{"compound": "tetragonal cobalt(II) telluride (001) surface", "space_group": "P4/nmm", "method": "r2SCAN+rVV10", "electron work function [eV]": 4.57}
{"compound": "orthorhombic SiY3 (210) surface", "space_group": "Pnma", "method": "DFT (r2SCAN)", "electron work function [eV]": 3.04}
{"compound": "rhombohedral Li6PdZn2 (02-21) surface", "space_group": "R-3m", "method": "DFT (r2SCAN)", "electron work function [eV]": 2.86}
{"compound": "Ta5Ge3", "space_group": "I4/mcm", "system": "(211) surface", "method": "DFT (r2SCAN)", "electron work function [eV]": 4.33}
{"compound": "SrRh2", "space_group": "Fd-3m", "system": "(100) surface, ending in half a plane of Sr over 2 Rh", "method": "DFT (r2SCAN)", "electron work function [eV]": 2.92}
{"compound": "tetragonal Ho2InPd2 (100) surface", "space_group": "P4/mbm", "system": "a half-occupied layer of In termination above Pd", "method": "DFT (r2SCAN)", "electron work function [eV]": 3.94}
{"compound": "Ba2Pd4In3Sn", "space_group": "P-4m2", "system": "(101) surface, ending in PdIn over PdIn and PdIn", "method": "DFT (r2SCAN)", "electron work function [eV]": 4.16}
{"compound": "tetragonal BiTiZr (116) surface", "space_group": "I4/mmm", "method": "r2SCAN+rVV10", "electron work function [eV]": 3.67}
{"compound": "trigonal platinum monoboride (0001) surface", "space_group": "P-3m1", "system": "Pt termination above B", "method": "DFT (r2SCAN)", "electron work function [eV]": 4.69}
{"compound": "L12 Pt3Zr (111) surface", "space_group": "Pm-3m", "system": "d_slab = 9.2 Å", "method": "DFT (r2SCAN)", "electron work function [eV]": 5.09}
{"compound": "zircon-type neodymium chromate(V)", "system": "(110) facet, d_slab = 5.1 Å", "method": "DFT (PBEsol)", "electron work function [eV]": 4.49}
{"compound": "hexagonal Mg3Rh2RuSn3 (10-10) surface", "space_group": "P-62m", "system": "d_slab = 13.0 Å", "method": "DFT (r2SCAN)", "electron work function [eV]": 4.26}
{"compound": "tetragonal tantalum metal (100) surface", "space_group": "P-42_1m", "system": "Ta termination above 2 Ta", "method": "DFT (r2SCAN)", "electron work function [eV]": 3.92, "experiment": "Ta (Im-3m): work function = 4.1 eV (single crystal, (100) face, value recommended in a review of measurements)"}
{"compound": "monoclinic BaTe4U (100) surface", "space_group": "C2/m", "system": "d_slab = 6.1 Å", "method": "DFT (r2SCAN)", "remark": "doubtful", "electron work function [eV]": 4.29}
{"compound": "Os2TiAl", "space_group": "P4/mmm", "system": "(112) surface", "method": "DFT (r2SCAN)", "electron work function [eV]": 4.54}
{"compound": "hexagonal CSc2Se (0001) surface", "space_group": "P6_3/mmc", "method": "DFT (r2SCAN)", "electron work function [eV]": 5.47}
{"compound": "tetragonal GaSeZr (001) surface", "space_group": "P4/nmm", "method": "DFT (r2SCAN)", "electron work function [eV]": 4.99}
{"compound": "monoclinic Sc2Te (100) surface", "space_group": "C2/m", "system": "d_slab = 22.5 Å", "method": "DFT (r2SCAN)", "electron work function [eV]": 3.64}
{"compound": "zeta′-Ag2Ga (0001) surface", "system": "Ag3Ga2 termination above Ag3Ga", "method": "DFT (r2SCAN)", "electron work function [eV]": 4.21}
{"compound": "HfRu2Si2", "space_group": "I4/mmm", "system": "(100) surface, 6.1 Å film", "method": "WC", "electron work function [eV]": 4.49}
{"compound": "tetragonal Al8Cr4Dy (100) surface", "space_group": "I4/mmm", "system": "Al termination above Al and 4 Cr", "method": "DFT (r2SCAN)", "electron work function [eV]": 4.57}
{"compound": "orthorhombic GaO3V (010) surface", "space_group": "Cmcm", "system": "d_slab = 6.0 Å", "method": "DFT (PBEsol)", "remark": "not the ground state", "electron work function [eV]": 3.79}
{"compound": "tetragonal Ag5Ga4 (110) surface", "space_group": "I4/mmm", "system": "d_slab = 14.0 Å", "method": "GAM", "remark": "doubtful: the cells may differ in a second way, such as a distortion that only some of them made, so their differences needn't come from the stated change", "electron work function [eV]": 4.15}
{"compound": "orthorhombic Be3Ga2Nb3 (131) surface", "space_group": "Cmcm", "method": "DFT (r2SCAN)", "electron work function [eV]": 4.53}
{"compound": "Ca4Sr3", "system": "(101) thin film, film thickness ~9 Å, {710}-oriented with respect to the parent cubic axes, Ba in place of the outermost Ca", "method": "hybrid DFT (HSE06)", "electron work function [eV]": 2.45}
{"compound": "Mn5Si3-type Si3Zr5 (10-11) surface", "space_group": "P6_3/mcm", "system": "a half-occupied layer of Zr termination above Si", "method": "DFT (r2SCAN)", "electron work function [eV]": 3.34}
{"compound": "monoclinic AgCu3F9 (10-2) surface", "space_group": "P2_1/m", "system": "2 F termination above 2 F and AgF", "method": "DFT (r2SCAN)", "electron work function [eV]": 7.45}
{"compound": "monoclinic N5Ti6 (110) surface", "space_group": "C2/m", "system": "d_slab = 8.5 Å", "method": "r2SCAN+D3(BJ)-ATM", "electron work function [eV]": 3.25}
{"compound": "rhombohedral Hf2N4NbZr (11-20) surface", "space_group": "R-3m", "system": "d_slab = 6.3 Å", "method": "DFT (r2SCAN)", "electron work function [eV]": 3.08}
{"compound": "NpPd2Si2", "space_group": "I4/mmm", "system": "(100) surface, 4.0 Å film", "method": "MS-B86bl", "remark": "not the ground state", "electron work function [eV]": 3.98}
{"compound": "tetragonal Ag2Al4Ni (100) surface", "space_group": "I4mm", "system": "d_slab = 4.3 Å", "method": "DFT (PBEsol)", "electron work function [eV]": 4.36}
{"compound": "orthorhombic Au4GaHf (100) surface", "space_group": "Cmmm", "system": "d_slab = 4.9 Å", "method": "HSE12s", "electron work function [eV]": 4.72}